Values from experiment

formula, source, conventional cell volume [Å³]
"HgBr2 (Cmc21, Z = 4, diffraction)", measured, 391
"BeCl2 (I41/acd, Z = 32, diffraction)", measured, 2020
"SrGa2Si2O8 (C2/c, 104 atoms per cell, diffraction)", measured, 1450
"LuPO4 (I41/amd, Z = 4, diffraction)", measured, 275
"NpP (Fm-3m, Z = 4, 300 K)", measured, 177
"PbO2 (Pbcn, 12 atoms per cell, diffraction)", measured, 162
"PbTe (Fm-3m, 8 atoms per cell, 300 K)", measured, 267
"Mg2Cu6Al5 (D8c, Pm-3, Z = 3)", measured, 574
"KMgV3Cu4O13 (P21/m, Z = 2, diffraction)", measured, 533
"U3Si (U3Si type, body-centered tetragonal, I4/mcm, Z = 4)", measured, 316
"In2Mo6Se6 (Tl2Mo6Se6 type, P63/m, Z = 1, single crystal, X-ray diffraction)", measured, 304
"SbPt (P63/mmc, 4 atoms per cell, diffraction)", measured, 81